Calculated properties

r2SCAN+rVV10 predicts that MgSb [Pnma] has an unsigned quadrupole coupling constant (QCC) of Sb of 514 MHz and a Sb NQR frequency ν_NQR (highest line) of 152 MHz.
r2SCAN+rVV10 gives KCuMnCl6 [P312] a heat of formation of -1.35 eV per atom.
HSE06 + spin-orbit coupling gives valence-band holes in KAs4O6(N3) [P6/mmm, #191] a maximum S²σ/τ at 300 K of 15 ×10¹⁰ W/(m K² s), a maximum S²σ/τ at 600 K of 21 ×10¹⁰ W/(m K² s) and a maximum S²σ/τ at 900 K of 22 ×10¹⁰ W/(m K² s).
r2SCAN + spin-orbit coupling gives C8H11Cl2NPtSe [P-1, #2] a r2SCAN-calculated gap including spin-orbit effects of 2.58 eV.
r2SCAN+rVV10 gives cubic thallium monoiodide a cell length a of 4.186 Å. As measured, it has a = 4.206 Å (CsCl type).
HSE06 + spin-orbit coupling gives valence-band holes in AgAlTeS [Cc, #9] a thermoelectric power (TEP) at 300 K with doping of 1e+18 per cubic centimetre of 498 μV/K, a thermoelectric power (TEP) at 300 K with doping of 1e+19 per cubic centimetre of 311 μV/K, a thermoelectric power (TEP) at 300 K with doping of 1e+20 per cubic centimetre of 183 μV/K and a thermoelectric power (TEP) at 300 K with doping of 1e+21 per cubic centimetre of 96 μV/K.
r2SCAN+U gives Cs4Co3F10 [P-1, #2] a Pugh ratio (K/G) of 2.38, a longitudinal acoustic velocity of 3.51 km/s, a shear-wave speed cs of 1.82 km/s, a mean sound velocity vm of 2.04 km/s, a Debye temperature θD of 230 K and a theoretical minimum κL of 0.57 W/m·K.
r2SCAN+rVV10 with HSE06 band edges gives interstitial Cu in zinc-blende indium monophosphide [F-43m, #216] a donor level (+1/0) above Ev of 1.41 eV and a donor level (+1/0) below Ec of 0.01 eV.
rMS-RPBEl gives OsS2Br12 [C2/m, #12] a total magnetic moment per atom of 0.13 μ_B/atom.
DFT (r2SCAN) predicts that Ho3AlC [Pm-3m, #221] has a C11 of 195 GPa, a C12 of 33.6 GPa and a C44 of 67.1 GPa.
r2SCAN with hybrid band edges predicts that a-Si0.9Zr0.1O2 on 4H-SiC (remark: a learned potential made the glass) has a valence band offset (VBO, hole barrier) of 3.555 eV.
DFT (r2SCAN) gives V4Ru5Ir [C2/m, #12] a density of states at the Fermi energy including spin-orbit interaction of 0.65 per eV per atom and a cohesive energy including spin-orbit coupling of 5.86 eV per atom.
r2SCAN + spin-orbit coupling gives holes in TbP [Fm-3m] (remark: The undoped crystal's own electrons and holes change the coefficient by 10 μV/K or more up to 10²⁰ per cm³ at 300 K, up to 10²¹ at 600 K and up to 10²¹ at 900 K, and the second set's often at heavier doping and lower temperature too. Those values, of which some even have their sign reversed, hang on the overlap, and on giving electrons and holes the same relaxation time. r2SCAN can close a real gap. In the DFT code and without spin-orbit coupling, HSE06 gives these bands no gap) a thermoelectric power (TEP) at 600 K with doping of 1e+18 per cubic centimetre of -8 μV/K, a thermoelectric power (TEP) at 600 K with doping of 1e+19 per cubic centimetre of -8 μV/K, a thermoelectric power (TEP) at 600 K with doping of 1e+20 per cubic centimetre of -5 μV/K and a thermoelectric power (TEP) at 600 K with doping of 1e+21 per cubic centimetre of 22 μV/K.
DFT (PBEsol) predicts that HgMgSe2 [Pmc2_1, #26] (+2.4% biaxial strain in the (001) plane) has a min. optical phonon freq. at Γ (imag. as negative) of 21.65 cm^-1.
DFT (r2SCAN) predicts that Ba3Ta2O7 [I4/mmm] has a volume per atom of 15.0 Å3/atom.
PBEsol+DMFT at 600 K with no U on the anions and a fixed double counting, paramagnetic predicts that MnP-type iron monoarsenide (double counting: fixed, bands: pbesol, kelvin: 600) has a paramagnetic DMFT band gap of 0.0 eV, a DMFT mass renormalization of 1.94, a Sommerfeld parameter γ per f.u. in dynamical mean-field theory (DMFT) of 16.0 mJ/(mol K²), a maximum persistent local magnetic moment along one axis in the paramagnetic state (DMFT) of 0.68 μB and a maximum root-mean-square z component of the instantaneous local moment in DMFT of 1.83 μB. Measurements on FeAs (Pnma) find a band gap of 0 eV (metallic, no gap).
MACE-MPA-0 (machine-learned potential) gives PuIr3B2 [P6/mmm, #191] a min. optical phonon freq. at Γ (imag. as negative) of 72.36 cm^-1.
DFT (r2SCAN) gives YCoNiGe2 [I-4m2, #119] a heat of formation of -0.66 eV per atom.
DFT (r2SCAN) predicts that TiZn2 [Fd-3m, #227] has a site-resolved magnetic moment (Ti) of 1.05 μB.
r2SCAN with HSE06 band edges gives a Zr-site vacancy in Hf7ZrO16 [P-1, #2] (in the growth that favours it most) (remark: further charges may be stable) a formation energy E_f of the defect with charge +1 for a Fermi level at the top of the valence band of 5.80 eV, a formation energy E_f of the defect with charge 0 for a Fermi level at the top of the valence band of 6.43 eV, a formation energy E_f of the defect with charge -1 for a Fermi level at the top of the valence band of 8.26 eV, a formation energy E_f of the defect with charge -2 for a Fermi level at the top of the valence band of 10.28 eV, a formation energy E_f of the defect with charge -3 for a Fermi level at the top of the valence band of 11.72 eV and a formation energy E_f of the defect with charge -4 for a Fermi level at the top of the valence band of 13.72 eV.
r2SCAN+rVV10 gives F-43m GaN(110) on P6222 CrSi2(10-10) a shortest nearest-neighbor distance across the interface of 1.81 Å.
DFT (r2SCAN) gives niggliite (PtSn) an intrinsic resistivity at 300 K of 7.6 μΩ-cm.
DFT (r2SCAN) predicts that Sr3Sn2O7 [Cmcm, #63] has an electron effective mass mn* (density of states) of 0.43 m0, an effective DOS Nc (T = 300 K) of 7e+18 cm⁻³, a CB1–CB2 separation of 1.74 eV, a hole effective mass mp* of 5.8 m0, a mh* (DOS) of 11 m0 and an effective density of states at the valence band edge at 300 K of 8.7e+20 cm⁻³.
DFT (r2SCAN) gives Ca2Rh5GaB2 [P4/mbm, #127] a 2p orbital population per B atom (occupied states) of 2.4 and a B 2p-band center vs. EF (occupied states) of -4.07 eV.
DFT (r2SCAN) predicts that TlWSbO6 [Ima2, #46] has a heat of formation of -1.83 eV per atom.
OFR2 predicts that a neutral La antisite on the Al site in MgLa2Al [P4/mmm, #123] (32-atom cell, from the pure elements) (remark: doubtful: it includes the strain energy of another functional's geometry) has an E_form of 0.94 eV.
DFT (r2SCAN) predicts that the (11-20) surface of Th2PdZn16 [R3m] has a surface energy per unit area of 1.36 J/m².
HSE06 + spin-orbit coupling gives valence-band holes in Bi2AsS2 [C2/m, #12] a thermoelectric power (TEP) at 300 K with doping of 1e+18 per cubic centimetre of 176 μV/K, a thermoelectric power (TEP) at 300 K with doping of 1e+19 per cubic centimetre of 167 μV/K and a thermoelectric power (TEP) at 300 K with doping of 1e+20 per cubic centimetre of 43 μV/K.
DFT (LDA) predicts that Pt4S3Se3Te2 [P3m1, #156] (remark: doubtful: it includes the strain energy of another functional's geometry) has a heat of formation of -0.38 eV per atom.
DFT (r2SCAN) predicts that SrIn2Sn6 [Cmmm, #65] has an unsigned quadrupole coupling constant (QCC) of In of 36.7 MHz and an In NQR frequency ν_NQR (highest line) of 6.07 MHz.
DFT (r2SCAN) predicts that YPSe [Pnma, #62] has a 4d orbital population per Y atom (occupied states) of 2.0, a 3p orbital population per P atom (occupied states) of 3.5, a 4p orbital population per Se atom (occupied states) of 4.6 and a Se 4p-band center vs. EF (occupied states) of -2.49 eV.
DFT (r2SCAN) predicts that Sr2Pd2Pt2P3 [I-4m2, #119] has a real permittivity ε′ at 633 nm of 2.5 and an imaginary permittivity ε″ at 633 nm of 17.